Computed values

triclinic AgCrOF₄ [No. 2], at 300 K
functional: r2SCAN+U
remark: metallic, and in good metals electrons carry most of the heat; the lattice part leaves out scattering by electrons, so may be too high
phononic part of the thermal conductivity: 3.4 W/(m·K)
lattice thermal conductivity κ_pure of isotopically pure material: 3.4 W/(m·K)
polycrystalline lattice thermal conductivity (100 nm grain size): 3.0 W/(m·K)
lattice thermal diffusivity: 1.2 mm²/s
isochoric heat capacity per unit volume: 2.72 MJ/(m³ K)
heat-capacity-weighted anharmonic linewidth-to-frequency ratio in percent: 5.9

tetragonal RbF₂ [No. 139], +1% uniaxial strain along [100]
functional: HSE06
lowest ω_opt(Γ) (< 0 if imaginary): -32.46 cm⁻¹

monoclinic CdIn₂GeSb₃As [No. 8]
functional: r2SCAN
cell volume per atom: 31.7 Å3/atom

monoclinic BaTeO₃ [No. 11]
functional: r2SCAN with spin–orbit coupling
spin-splitting energy ΔE (VB): 0.00 meV
valence-band spin-splitting coefficient α: 0.00 eV Å
spin splitting of the conduction band: 0.00 meV
spin-splitting parameter α of the conduction band: 0.00 eV Å

rhombohedral Pd₅In [No. 155]
functional: PBEsol
remark: without LO-TO splitting
highest-frequency Γ mode without LO–TO splitting: 211 cm⁻¹

monoclinic ordered AgAlTe₀.₅S₁.₅ [No. 5]
functional: r2SCAN
average Bader volume of Ag: 22.4 Å3
average Bader volume of Al: 5.8 Å3
average Bader volume of Te: 40.9 Å3
average Bader volume of S: 29.8 Å3

trigonal ordered In₀.₅Ga₀.₅As₀.₂₅Sb₀.₇₅ (112̄0) [No. 156], 4.4 Å film
functional: r2SCAN
surface ionization potential (IP): 5.37 eV

orthorhombic Sr₂PbO₄ [No. 55]
functional: r2SCAN
shear modulus of elasticity: 49.5 GPa
Young's modulus of elasticity: 128 GPa
Poisson coefficient: 0.29
density: 6.75 g cm⁻³
bulk modulus: 104 GPa
universal anisotropy index (5G_V/G_R + K_V/K_R − 6): 0.27

rhombohedral Pt₃Ag [No. 166]
functional: r2SCAN
reflectance at 450 nm: 63 %
reflectance at 550 nm: 68 %
reflectance at 633 nm: 72 %
reflectance at 650 nm: 72 %

tetragonal NiPd₂Au [No. 123]
functional: PBEsol
cell volume per atom: 14.2 Å3/atom

rhombohedral SrAu₂Cu (101̄0) [No. 166], 10.2 Å film
functional: r2SCAN+SOC
DOS within ~0.2 eV of E_F: 0.322 states/eV per atom

rhombohedral Ti₃PtBe₈ [No. 160]
functional: r2SCAN
total DOS at the Fermi energy calculated with SOC: 0.31 per eV per atom
atomisation energy per atom including spin-orbit effects: 4.53 eV per atom

orthorhombic perovskite SrHfO₃ [No. 62], point defect Beᵢ
functional: r2SCAN
relaxation volume of one Be interstitial: 11.1 Å3
Δμ_tot of the cell upon incorporation of a single Be atom: 0.00 μ_B

HfZrO4 [Pc], Mg on Hf's site next to Y on Hf's site, an ordered alloy
functional: HSE06
remark: Mg_Hf–Y_Hf(-3) can rearrange into a lower defect; Mg_Hf–Y_Hf can rearrange into a lower defect
metastable (2−/3−) triple acceptor level above the valence band: 1.37 eV
metastable (2−/3−) triple acceptor level below the conduction band: 4.21 eV

wurtzite AlAs [P63mc]
functional: LDA
cell volume per atom: 22.4 Å3/atom
observed: AlAs (F-43m): volume = 22.67 Å³/atom (diffraction)

triclinic AgSnF₆ [No. 2]
functional: r2SCAN
remark: the magnetic order is undecided
maximum local magnetic moment: 0.63 μ_B
μ_0M_s: 0.10 T

orthorhombic HfNi₅ [No. 65], +1.5% biaxial strain in the (100) plane
functional: PET-OMAD-S (machine-learned potential)
remark: without LO-TO splitting
highest-frequency Γ mode without LO–TO splitting: 258 cm⁻¹

ZrTi5Sn2 [I4/mmm]
functional: SevenNet-l3i5 (machine-learned potential)
remark: doubtful: the cell and its end members may not have kept one structure
enthalpy of mixing ΔH_mix from the Pm3̄m end members Ti₃Sn and Zr₃Sn: 22.33 meV per atom

tetragonal SiS₂, +1.6% biaxial strain in the (001) plane
functional: PBEsol
remark: without LO-TO splitting
highest-frequency Γ mode without LO–TO splitting: 540 cm⁻¹
observed: unstrained SiS2 (bulk chain structure of edge-sharing tetrahedra, Ibam): highest zone-centre phonon = 630 cm⁻¹ (Raman)

monoclinic Cs₂MnI₄ [No. 11]
functional: r2SCAN+U+rVV10
m_e*: 15.00 mₑ

orthorhombic V₂SiO₄ [No. 51]
functional: r2SCAN+U
density: 4.36 g cm⁻³
energy above the convex hull of competing phases: 80 meV per atom

tetragonal Zr₃GeO₈ [No. 121], point defect v_Zr, site 4d at 0 0.5 0.25
functional: HSE06
(4+/3+) transition level above the valence band: 0.26 eV
(4+/3+) transition level below the conduction band: 5.46 eV
(3+/2+) triple donor level above the valence band: 0.96 eV
(3+/2+) triple donor level below the conduction band: 4.76 eV
(2+/+) double donor level above the valence band: 1.00 eV
(2+/+) double donor level below the conduction band: 4.73 eV

rhombohedral Mo₆Cr₇ [No. 166]
functional: r2SCAN
small-sphere absorption in water over the 400–700 nm range: 8.1 μm²/μm³
small-sphere absorption in water over the 700–1350 nm range: 3.1 μm²/μm³

monoclinic Ti₄Zn₂In₅ [No. 10]
functional: r2SCAN
average interband ε₂ between 800 and 2500 nm: 37

NbV4In [F-43m]
functional: r2SCAN
remark: With all its spins parallel, the crystal lies 0.22 meV per spin above this order in r2SCAN, which is far less than in the model. So its spins don't follow the model, and none of these values can be relied on
average vanadium spin moment with its induced spin polarisation included: 0.36 μ_B

Cu2ZnSiSeS3 [Cm]
functional: r2SCAN
lattice dilation term of the bandgap temperature coefficient at 300 K: -0.12 meV/K
band gap shift due to zero-point lattice expansion: -31 meV
lattice-expansion term of the band-gap renormalisation at 300 K: -51 meV

GaAl3N4 [Pm], N on Ga's site
functional: HSE06
(−/2−) double acceptor level above the valence band: 3.70 eV
(−/2−) double acceptor level below the conduction band: 1.23 eV
(2−/3−) triple acceptor level above the valence band: 3.90 eV
(2−/3−) triple acceptor level below the conduction band: 1.02 eV

hexagonal TiAg₂Ga [No. 194]
functional: PBEsol+DMFT
theoretical E_g: 0.00 eV

β-Co₂SiO₄ (010)
functional: r2SCAN
γ_surf: 1.29 J/m²

rocksalt SnSe, point defect Rh_Sn, 1 in 27
functional: LDA
remark: doubtful
total magnetization of the cell: 1.014 μ_B
maximum site-projected spin moment: 0.548 μ_B

tetragonal Co₅ZnAl₂B₂ [No. 127]
functional: r2SCAN
shortest Co–B bond length: 1.98 Å
shortest Al–B bond length: 2.38 Å
shortest Co–Zn bond length: 2.39 Å

monoclinic perovskite BiScO₃
functional: r2SCAN+rVV10
bulk modulus K: 103 GPa